First-principles data

cubic Mg-Zr-Ir-Al compound MgZrIrAl (space group F-43m, cubic) by DFT (LDA) → frequency of the lowest Γ-point optical mode (negative values denote imaginary frequencies) 154.6 cm⁻¹, ε_∞ (isotropic average) 19.33, linear CTE α_avg (300 K) 9.077 ppm/°C, Grüneisen parameter at 300 K 1.850, heat capacity C_p at 300 K 91.48 J/(mol K), 298.15 K entropy 112.92 J/(mol K)
RbCu4S3 (space group P4/mmm) by PET-OMAD-S (machine-learned potential) → frequency of the lowest Γ-point optical mode (negative values denote imaginary frequencies) 55.19 cm⁻¹, linear CTE α_avg (300 K) 33.38 ppm/°C, Grüneisen parameter at 300 K 2.137, heat capacity C_p at 300 K 200.96 J/(mol K), 298.15 K entropy 320.24 J/(mol K)
WC-type niobium nitride (NbN), 5 GPa by DFT (PBEsol) → frequency of the lowest Γ-point optical mode (negative values denote imaginary frequencies) 539.1 cm⁻¹, linear CTE α_avg (300 K) 3.841 ppm/°C, α_⊥c(300 K) 4.037 ppm/°C, linear expansion coefficient α_∥c at 300 K 3.449 ppm/°C, Grüneisen parameter at 300 K 1.454, heat capacity C_p at 300 K 36.12 J/(mol K) [experiment: NbN (fcc, Fm-3m) at ambient pressure: linear thermal expansion coefficient 10.1 10⁻⁶/K; NbN (phase not stated) at ambient pressure: linear thermal expansion coefficient 10.1 10⁻⁶/K (293 to 543 K), heat capacity 10.41 cal/(mol K) (293 K)]
SnS2 (space group Fd-3m) by PET-OMAD-S (machine-learned potential) → frequency of the lowest Γ-point optical mode (negative values denote imaginary frequencies) 58.60 cm⁻¹, linear CTE α_avg (300 K) 1.448 ppm/°C, Grüneisen parameter at 300 K 0.106, heat capacity C_p at 300 K 68.37 J/(mol K), 298.15 K entropy 89.10 J/(mol K) [experiment: SnS2 (P-3m1): heat capacity 70.12 J/(mol K) (298 K), standard entropy 87.5 J/(mol K) (298 K)]
W3Ti (space group Pm-3n) by DFT (PBEsol) → frequency of the lowest Γ-point optical mode (negative values denote imaginary frequencies) 93.74 cm⁻¹, linear CTE α_avg (300 K) 5.477 ppm/°C, Grüneisen parameter at 300 K 1.700, heat capacity C_p at 300 K 97.16 J/(mol K), 298.15 K entropy 134.96 J/(mol K)
tetragonal potassium lithium selenide (KLiSe) (space group P4/nmm, tetragonal) by DFT (PBEsol) → frequency of the lowest Γ-point optical mode (negative values denote imaginary frequencies) 91.33 cm⁻¹, linear CTE α_avg (300 K) 27.97 ppm/°C, α_⊥c(300 K) 29.20 ppm/°C, linear expansion coefficient α_∥c at 300 K 25.50 ppm/°C, Grüneisen parameter at 300 K 1.364, heat capacity C_p at 300 K 71.70 J/(mol K)
Ta3Ag (space group Pm-3n) by DFT (r2SCAN) → frequency of the lowest Γ-point optical mode (negative values denote imaginary frequencies) 73.52 cm⁻¹, linear CTE α_avg (300 K) 8.123 ppm/°C, Grüneisen parameter at 300 K 2.035, heat capacity C_p at 300 K 101.68 J/(mol K), 298.15 K entropy 169.44 J/(mol K)
marcasite iron disulfide (FeS2), 8 GPa by DFT (r2SCAN) → frequency of the lowest Γ-point optical mode (negative values denote imaginary frequencies) 220.2 cm⁻¹, linear CTE α_avg (300 K) 6.043 ppm/°C, Grüneisen parameter at 300 K 1.378, heat capacity C_p at 300 K 59.58 J/(mol K), 298.15 K entropy 47.79 J/(mol K) [experiment: FeS2 (marcasite, Pnnm) at ambient pressure: heat capacity 62 J/(mol K), standard entropy 53.9 J/(mol K) (298.15 K); FeS2 (pyrite, Pa-3) at ambient pressure: linear thermal expansion coefficient 9.25 10⁻⁶/K, Grüneisen parameter 1.47]
ZrOTe (space group P4/nmm) by DFT (r2SCAN) → frequency of the lowest Γ-point optical mode (negative values denote imaginary frequencies) 69.82 cm⁻¹, linear CTE α_avg (300 K) 13.87 ppm/°C, Grüneisen parameter at 300 K 0.558, heat capacity C_p at 300 K 65.37 J/(mol K), 298.15 K entropy 86.85 J/(mol K)
cubic Hf-Ru-Rh compound Hf2RuRh (space group Fm-3m, cubic) by DFT (r2SCAN) → frequency of the lowest Γ-point optical mode (negative values denote imaginary frequencies) 148.4 cm⁻¹, linear CTE α_avg (300 K) 7.838 ppm/°C, Grüneisen parameter at 300 K 1.972, heat capacity C_p at 300 K 99.64 J/(mol K), 298.15 K entropy 153.80 J/(mol K)
cubic Mg-La compound Mg3La (space group Fm-3m, cubic) by DFT (PBEsol) → frequency of the lowest Γ-point optical mode (negative values denote imaginary frequencies) 167.4 cm⁻¹, linear CTE α_avg (300 K) 17.67 ppm/°C, Grüneisen parameter at 300 K 1.355, heat capacity C_p at 300 K 98.00 J/(mol K), 298.15 K entropy 139.92 J/(mol K)
monoclinic lanthanum copper selenide (LaCuSe2) (space group C2/m, monoclinic) by PET-OMAD-S (machine-learned potential) → frequency of the lowest Γ-point optical mode (negative values denote imaginary frequencies) 41.58 cm⁻¹, linear CTE α_avg (300 K) 11.72 ppm/°C, Grüneisen parameter at 300 K 0.943, heat capacity C_p at 300 K 97.64 J/(mol K), 298.15 K entropy 168.28 J/(mol K)
delafossite AgAlO2 (space group R-3m) by DFT (r2SCAN) → frequency of the lowest Γ-point optical mode (negative values denote imaginary frequencies) 96.73 cm⁻¹, linear CTE α_avg (300 K) 6.856 ppm/°C, α_⊥c(300 K) 8.445 ppm/°C, Grüneisen parameter at 300 K 1.297, heat capacity C_p at 300 K 73.36 J/(mol K), 298.15 K entropy 69.64 J/(mol K)
orthorhombic tin monosulfide (SnS) (space group Pnma, orthorhombic), 1.5 GPa by DFT (r2SCAN) → frequency of the lowest Γ-point optical mode (negative values denote imaginary frequencies) 42.79 cm⁻¹, linear CTE α_avg (300 K) 10.73 ppm/°C, Grüneisen parameter at 300 K 0.670, heat capacity C_p at 300 K 47.54 J/(mol K), 298.15 K entropy 75.58 J/(mol K) [experiment: SnS (B29, Pnma) at ambient pressure: heat capacity 49.3 J/(mol K) (298.15 K); SnS (Pnma) at ambient pressure: standard entropy 77 J/(mol K) (298.15 K, evaluated compilation); SnS (α, Pnma) at ambient pressure: linear thermal expansion coefficient 14.1 10⁻⁶/K (300 K, average over axes)]
tetragonal Hf3C2N (space group I4/mmm, tetragonal) by DFT (r2SCAN) → frequency of the lowest Γ-point optical mode (negative values denote imaginary frequencies) 136.2 cm⁻¹, linear CTE α_avg (300 K) 5.546 ppm/°C, Grüneisen parameter at 300 K 1.691, heat capacity C_p at 300 K 115.98 J/(mol K), 298.15 K entropy 124.20 J/(mol K)
3R beta-CuCNS by DFT (PBEsol) → frequency of the lowest Γ-point optical mode (negative values denote imaginary frequencies) 129.3 cm⁻¹, linear CTE α_avg (300 K) 9.812 ppm/°C, α_⊥c(300 K) 18.17 ppm/°C, linear expansion coefficient α_∥c at 300 K -6.906 ppm/°C, Grüneisen parameter at 300 K 0.726, heat capacity C_p at 300 K 77.92 J/(mol K)
cubic Nb-V-Mo compound Nb2VMo (space group F-43m, cubic) by DFT (r2SCAN) → frequency of the lowest Γ-point optical mode (negative values denote imaginary frequencies) 193.9 cm⁻¹, linear CTE α_avg (300 K) 7.285 ppm/°C, Grüneisen parameter at 300 K 1.764, heat capacity C_p at 300 K 97.76 J/(mol K), 298.15 K entropy 125.96 J/(mol K)
trigonal AgInS2 (silver indium sulfide) (space group P3m1, trigonal) by DFT (r2SCAN) → frequency of the lowest Γ-point optical mode (negative values denote imaginary frequencies) 47.50 cm⁻¹, linear CTE α_avg (300 K) 15.37 ppm/°C, α_⊥c(300 K) 12.73 ppm/°C, linear expansion coefficient α_∥c at 300 K 20.65 ppm/°C, Grüneisen parameter at 300 K 1.827, heat capacity C_p at 300 K 96.00 J/(mol K)
delafossite ScCuO2 (space group R-3m, rhombohedral) by DFT (r2SCAN) → frequency of the lowest Γ-point optical mode (negative values denote imaginary frequencies) 133.3 cm⁻¹, α_⊥c(300 K) 5.701 ppm/°C, linear expansion coefficient α_∥c at 300 K -1.177 ppm/°C, Grüneisen parameter at 300 K 0.574, heat capacity C_p at 300 K 78.24 J/(mol K), 298.15 K entropy 85.72 J/(mol K)
orthorhombic scandium gallium nitride (Sc3GaN4) (space group Pmmm, orthorhombic) by DFT (r2SCAN) → frequency of the lowest Γ-point optical mode (negative values denote imaginary frequencies) 86.78 cm⁻¹, linear CTE α_avg (300 K) 9.835 ppm/°C, Grüneisen parameter at 300 K 2.192, heat capacity C_p at 300 K 156.08 J/(mol K), 298.15 K entropy 138.24 J/(mol K)
fluorite-type Al2Cu by DFT (PBEsol) → frequency of the lowest Γ-point optical mode (negative values denote imaginary frequencies) 263.9 cm⁻¹, linear CTE α_avg (300 K) 12.00 ppm/°C, Grüneisen parameter at 300 K 1.531, heat capacity C_p at 300 K 68.97 J/(mol K), 298.15 K entropy 76.59 J/(mol K) [experiment: Al2Cu (I4/mcm): linear thermal expansion coefficient 16.1 10⁻⁶/K, heat capacity 73.56 J/(mol K) (290 to 373 K, mean over 17-100 C)]
tetragonal W-Mo-Pt compound W2MoPt (space group P4/mmm, tetragonal) by DFT (r2SCAN) → frequency of the lowest Γ-point optical mode (negative values denote imaginary frequencies) 124.3 cm⁻¹, linear CTE α_avg (300 K) 6.781 ppm/°C, Grüneisen parameter at 300 K 2.390, heat capacity C_p at 300 K 99.24 J/(mol K), 298.15 K entropy 149.36 J/(mol K)
orthorhombic Be2PN3 (space group Cmc2_1, orthorhombic) by DFT (PBEsol) → frequency of the lowest Γ-point optical mode (negative values denote imaginary frequencies) 315.7 cm⁻¹, ε_∞ (isotropic average) 4.673, linear CTE α_avg (300 K) 3.702 ppm/°C, Grüneisen parameter at 300 K 0.950, heat capacity C_p at 300 K 74.64 J/(mol K), 298.15 K entropy 39.984 J/(mol K) [experiment: linear thermal expansion coefficient 6.5 10⁻⁶/K (323 to 1173 K, high-temperature powder X-ray diffraction under Ar)]
cubic Ti-Ni-Cu-Al compound TiNiCuAl (space group F-43m, cubic) by DFT (r2SCAN) → frequency of the lowest Γ-point optical mode (negative values denote imaginary frequencies) 136.2 cm⁻¹, linear CTE α_avg (300 K) 10.81 ppm/°C, Grüneisen parameter at 300 K 1.802, heat capacity C_p at 300 K 93.84 J/(mol K), 298.15 K entropy 116.44 J/(mol K)